DFT results

TlCuTcBr6 (P312) by r2SCAN+rVV10 shifted to the HSE06 gap -> refractive index at long wavelengths 2.58, electronic permittivity 6.63, refractive index at 589 nm 2.53, birefringence at long wavelengths 0.244, birefringence at 589 nm 0.225, onset of direct absorption at 1 per μm 1.21 eV
GdCuOSe (P4/nmm) by HSE06 -> theoretical least direct gap 2.45 eV
C₁₄H₁₄CdO₈ (P-1, #2) by r2SCAN+rVV10 -> hole mass (at 4° from the normal to the ac plane) 4.3 m_e, hole mass (along a) 5.3 m_e
Al₄NP₂Sb (P-4m2, #115) by SevenNet-l3i5 (machine-learned potential) -> formation energy -0.46 eV per atom
V(110) on Al-ended V2AlC(0001) (211 MAX structure) by r2SCAN+rVV10 -> work of separation 4.50 J/m², work of adhesion (at most twice the metal's surface energy) 4.50 J/m², contact angle 57.4 degrees, spacing 2.23 Å
Y₂Mg₃Si₃N₈ (Pm, #6) by HSE06 -> theoretical widest gap near the Fermi level 2.347 eV, theoretical gap between filled and empty levels 2.347 eV
Ti₄ZnN₃ (P6₃/mmc, #194) by r2SCAN -> elastic constant (C11) 409 GPa, elastic constant (C12) 106 GPa, elastic constant (C13) 115 GPa, elastic constant (C33) 324 GPa, elastic constant (C44) 106 GPa
kagome-staircase V₂Ni₃O₈, (110) face by r2SCAN -> surface ionization energy 7.19 eV
GaAuMn (P6₃/mmc, #194) by PBEsol -> lowest optical phonon at the zone centre (negative if imaginary) 58.57 cm⁻¹
Ag4InP10 (R3m), (0001) surface, ending in Ag3P over 3 P and, on the other side, ending in Ag over 3 P by r2SCAN -> mean surface energy 0.50 J/m², mean tensile surface stress averaged over directions -0.4 N/m
Cu₃AsSe₄ (P-43m, #215) by r2SCAN -> nearest neighbours (Cu–Se) 2.38 Å, nearest neighbours (As–Se) 2.48 Å
Ag₂SiF₆ (C2/m, #12) by r2SCAN -> hole mass (at 11° from the normal to the ab plane) 7.5 m_e, hole mass (along b) 16 m_e, hole mass (at 11° from a) 21 m_e
C₂₁H₂₁ClSn (R3, #146) by r2SCAN+rVV10 -> mean Bader charge (Sn) 1.64 e, mean Bader charge (C) -0.10 e, mean Bader charge (H) 0.05 e, mean Bader charge (Cl) -0.68 e
SrRhCd2 (Cmcm) by r2SCAN -> unscreened plasma energy of free electrons 3.97 eV, least unscreened plasma energy over polarisations 2.87 eV, lowest plasmon 7.97 eV, plasmonic quality −ε1/ε2 at 633 nm 0.58, sunlight absorbed by an opaque piece 37 %, daylight through a 10 nm film 33 %
MgTa5Ru6 (Immm) by r2SCAN -> mean Bader charge (Mg) 1.60 e, mean Bader charge (Ta) 1.22 e, mean Bader charge (Ru) -1.28 e
Sn₂Au₃Ca₂ (C2/m, #12), neutral Ca-on-Au antisite defect (3-fold site), 42-atom cell by r2SCAN -> density of states within about 0.4 eV of the Fermi level 0.318 states/eV per atom
Tl3ScPa2Te6 (C2/m) by r2SCAN+rVV10 -> volume 33.1 Å³ per atom
amorphous C$_{36}$H$_{21}$Si$_{43}$ (2.448 g/cm3) by r2SCAN+rVV10 (remark: a learned potential made the glass) -> Cahill-Pohl minimum thermal conductivity at 300 K 1.6 W/(m K), Cahill-Pohl minimum thermal conductivity at high temperature 2.3 W/(m K), longitudinal speed of sound 9.06 km/s, transverse speed of sound 5.65 km/s
Au₂CuPd (P4/mmm, #123) by r2SCAN -> interband ε2 (0.5 eV) 21, interband ε2 (0.75 eV) 14, interband ε2 (1 eV) 12, interband ε2 (1.25 eV) 17, interband ε2 (1.5 eV) 19, interband ε2 (2 eV) 15
ThInTlCl₆ (P-31c, #163) by r2SCAN+rVV10 shifted to the HSE06 gap -> refractive index at long wavelengths 1.84, electronic permittivity 3.38, refractive index at 589 nm 1.89, birefringence at long wavelengths 0.071, birefringence at 589 nm 0.079, Abbe number 25
Ni2GeO4 (Fd-3m), +1.5% uniaxial strain along [110] by HSE06 -> volume 10.0 Å³ per atom
GaMg₃Ca₂ (R-3m, #166), Sn dopant on a Ga site, 1 in 4 by r2SCAN -> density of states within about 0.4 eV of the Fermi level 0.562 states/eV per atom
La5CuTi2O7S5 (Pnma) by HSE06 -> theoretical band gap 2.44 eV [measured: band gap 1.9 eV]
Sn (P6₃/mmc, #194) by GFN1-xTB (tight binding) -> elastic constant C44 17.01 GPa, Poisson's ratio (Hill average) 0.354, Vickers hardness (empirical estimate) 2.840 GPa, longitudinal speed of sound in a polycrystal 3.817 km/s, transverse speed of sound in a polycrystal 1.814 km/s, elastic Debye temperature 186.6 K [measured: Sn (I41/amd): Vickers hardness 5 kgf/mm², longitudinal speed of sound 3.32 km/s (298 K), transverse speed of sound 1.67 km/s (polycrystal, 295 K), Debye temperature 200 K (compiled low-temperature limit); Sn (beta (white tin), I41/amd): Poisson's ratio 0.33]
C₁₂As₄N₁₂BrF₃₁ (P1, #1) by a calculation of effective masses (r2SCAN on HSE06+D3's structure, without spin-orbit coupling) -> electron mass in the lightest direction 19.83 mₑ, density-of-states mass of the electrons 11.42 mₑ, electrons' distance to the next band at their edge 0.08 eV, electrons' least distance to the next band, among the states near their edge 0.06 eV, distance from the electrons' edge to the other spin's 0.00 eV, density-of-states mass of the holes 16.42 mₑ
VMg₂SrF₈ (Cmmm, #65) by r2SCAN+U -> elastic constant (C44) 13.8 GPa, elastic constant (C55) 56.1 GPa, elastic constant (C66) 11.8 GPa
Ga₂ZnTe₃S (P1, #1), at 600 K by r2SCAN+rVV10 -> frequency below which heat is carried in 100 nm grains (50%) 42 cm-1, frequency below which heat is carried in 100 nm grains (90%) 74 cm-1
RbGe₃As₃ (Pnma, #62), H in an interstitial position by HSE06 -> transition level above valence band (+1/-1) 1.02 eV, transition level below conduction band (+1/-1) 0.20 eV
ζ-Fe2N-type V₂C by BLYP -> longitudinal speed of sound 8.06 km/s, transverse speed of sound 4.33 km/s, Debye temperature 641 K [measured: V2C (phase not stated): Debye temperature 490 K (calorimetric, low-temperature specific heat)]
CrZnO₄ (Cmcm, #63) by r2SCAN -> rms displacement along one axis at 0 K (Zn) 0.044 Å, rms displacement along one axis at 0 K (Cr) 0.038 Å, rms displacement along one axis at 0 K (O) 0.060 Å
orthorhombic VCrO₄, (112) face, a half layer of O termination above a half layer of O and O by r2SCAN+U -> surface energy 1.08 J/m²
Ag₄ZrAs₃ (R-3m, #166) by r2SCAN+rVV10 -> density 7.80 g/cm³, energy above competing phases 182 meV/atom, cohesive energy 3.67 eV/atom, states at Fermi level 0.24 per eV per atom